Ga2Sn2Bi (space group P4/mbm)
functional: r2SCAN+rVV10
Fermi-level DOS projected onto Ga 4s orbitals (per eV per Ga atom): 0.11
Fermi-level DOS projected onto Ga 4p orbitals (per eV per Ga atom): 0.26
Fermi-level DOS projected onto Sn 5s orbitals (per eV per Sn atom): 0.085
Fermi-level DOS projected onto Sn 5p orbitals (per eV per Sn atom): 0.34
Fermi-level DOS projected onto Bi 6s orbitals (per eV per Bi atom): 0.039
Fermi-level DOS projected onto Bi 6p orbitals (per eV per Bi atom): 0.49

Ba2ZnS3 (space group Pnma), at 300 K
functional: r2SCAN+rVV10
frequency below which phonons contribute 50% of κ_L in 100 nm grains: 46 cm-1
frequency below which phonons contribute 90% of κ_L in 100 nm grains: 106 cm-1

4H-SiC (space group P63mc), Ru on C's site, site 2a at 0 0 0.19, in the growth that favours it most
functional: r2SCAN with HSE06 band edges
E_f(q = +4, E_F = E_VBM): 5.24 eV
E_f(q = +2, E_F = E_VBM): 4.49 eV
E_f(q = +1, E_F = E_VBM): 5.23 eV
E_f(q = 0, E_F = E_VBM): 6.08 eV
E_f(q = -1, E_F = E_VBM): 9.03 eV
E_f(q = -2, E_F = E_VBM): 12.09 eV

ThTiO₄ (space group I4₁/amd, #141)
functional: r2SCAN shifted to the HSE06 gap
ordinary refractive index at 589 nm: 1.97
c-axis refractive index at 589 nm: 2.13

NaCr₃V₂Se₈ (space group C2/m, #12)
functional: HSE06
calculated minimum direct band gap: 0.56 eV

In₃GaTa₄O₁₆ (space group C2, #5)
functional: r²SCAN
E_f: -2.7 eV atom⁻¹

ZnAl₂O₄ spinel (100) surface
functional: r²SCAN
surface energy: 1.7 J m-2

Pb2Mn(BO3)2 (space group C2/m)
functional: r2SCAN+U
energy above the convex hull: 24 meV/atom
mass density: 7.20 g cm⁻³
ΔE_f with SOC: -2.028 eV atom⁻¹

AuPbSb (space group P63mc)
functional: r2SCAN+rVV10
mean Bader charge on gold atoms: -0.70 e
mean Bader charge on lead atoms: 0.63 e
mean Bader charge on antimony atoms: 0.07 e

Co₂ZrGe₄O₁₂ (space group P4/nbm, #125)
functional: r2SCAN+U
d_NN(Ge–O): 1.74 Å
d_NN(Co–O): 2.06 Å
d_NN(Zr–O): 2.20 Å

HfTaMo14 (space group Cmmm)
functional: r²SCAN
calculated E_g (with SOC): 0.00 eV

3R-MoTe₂ (space group R3m, #160), W dopant on a Mo site, in the growth that favours it most
functional: r2SCAN+rVV10 with HSE06 band edges
remark: further charges may be stable
E_f(q = 0, E_F = E_VBM): 0.10 eV

TaW₄Mo (space group Pm, #6)
functional: HSE12s+SOC
calculated electronic band gap: 0.0 eV

Mg₄AgAu₅ (space group P4/mmm, #123)
functional: r²SCAN
optical absorption per unit volume of a small spherical particle in water between 400 and 700 nm: 11 μm²/μm³
optical absorption per unit volume of a small spherical particle in water between 700 and 1350 nm: 1.9 μm²/μm³

Mg₅Ag (space group Cm, #8)
functional: r²SCAN
elastic stiffness C44: 32.5 GPa
elastic stiffness C55: 22.6 GPa
elastic stiffness C66: 37.5 GPa
elastic stiffness C15: -3.7 GPa
elastic stiffness C25: 7.0 GPa
elastic stiffness C35: 1.2 GPa

Sc₂ZrRh (space group P4/mmm, #123)
functional: r²SCAN
Fermi-level DOS projected onto Sc 3d orbitals (per eV per Sc atom): 0.48
Fermi-level DOS projected onto Zr 4d orbitals (per eV per Zr atom): 1.35
Fermi-level DOS projected onto Rh 4d orbitals (per eV per Rh atom): 0.42

CuGa₂PSe₂ (space group I4̄m2, #119)
functional: PET-OMat-S (machine-learned potential)
Hill-averaged shear modulus G_H: 33.76 GPa
VRH Young's modulus: 86.33 GPa
stiffness matrix element C11: 117.3 GPa
stiffness matrix element C12: 28.50 GPa
stiffness matrix element C13: 49.50 GPa
stiffness matrix element C33: 95.17 GPa

Zn₅Ga (space group Amm2, #38)
functional: r²SCAN
bulk elastic modulus: 70 GPa

hexagonal MnPtGa
functional: optB86b-vdW
remark: in its own antiferromagnetic order
total magnetic moment per atom: 0.0 μ_B/atom
expt.: net moment = 1.1 μB/atom (saturated by a field of about 0.5 T along c, from 2 to 50 K, by magnetometry, on a single crystal)

WPd₅Cu₄ (space group P4/mmm, #123)
functional: r²SCAN
remark: metallic, and in good metals electrons carry most of the heat
bulk/shear modulus ratio: 2.90
speed of longitudinal sound waves: 4.84 km/s
transverse wave speed c_T: 2.35 km/s
mean sound speed: 2.64 km/s
Debye temp.: 330 K
κ_min: 0.93 W/m·K

SrLaRu₂Si₂ (space group P4mm, #99), 99Ru nuclear gamma resonance (NGR) spectrum
functional: r²SCAN
Ru isomer shift δ (vs. Ru metal): -0.28 mm/s
quadrupole coupling eQV_zz at the Ru site: 0.53 mm/s
zz component of the Ru electric-field-gradient tensor in its principal axis system: 6.91 ×10²¹ V/m²
electric field gradient asymmetry η at the ruthenium nucleus: 0.21

Lu2Th3Sn3B (space group P63/mcm)
functional: r²SCAN
total magnetic moment per atom: 0.0 μ_B/atom

Tl₂GaCrO₆ (space group C2/m, #12)
functional: r²SCAN
density of states at the Fermi level: 0.024 per eV per atom

RbVTe₂ (space group C2/c, #15)
functional: r2SCAN+rVV10
total magnetic moment per atom: 0.5 μ_B/atom

La₂CoRuO₈ (space group P1̄, #2)
functional: r2SCAN+U
total magnetic moment per atom: 0.0 μ_B/atom

Sn4Cd2Te3S3 (space group Amm2)
functional: r2SCAN+SOC
E_f: -0.3 eV atom⁻¹

PbTiAs2O8 (space group C2/m), on the lattice of BaTiAs2O8
functional: TASK
median optical transition energy: 8.184 eV

BaSi₇N₁₀ (space group Pc, #7), N 1s core-level photoemission
functional: HSE06
binding energy below the valence band edge: 394.90 eV

Ba2CaAg2 (space group P4/mbm)
functional: r²SCAN
elastic stiffness C11: 30.5 GPa
elastic stiffness C12: 16.4 GPa
elastic stiffness C13: 19.3 GPa
elastic stiffness C33: 34.3 GPa
elastic stiffness C44: 15.4 GPa
elastic stiffness C66: 12.9 GPa

CaAu₂GaAl (space group P4/nmm, #129)
functional: r²SCAN
(ρλ)_max (worst transport axis): 50.3 ×10⁻¹⁶ Ω m²

Rb2PbS2 (space group P21/c)
functional: r2SCAN+rVV10
energy above the convex hull: 10 meV/atom
cohesive energy (E_coh): 3.23 eV atom⁻¹
mass density: 4.25 g cm⁻³
ΔE_f with SOC: -1.023 eV atom⁻¹

MgMo₂O₄ (space group Fd3̄m, #227)
functional: r2SCAN+U
remark: without LO-TO splitting
highest optical phonon frequency at Γ: 617 cm-1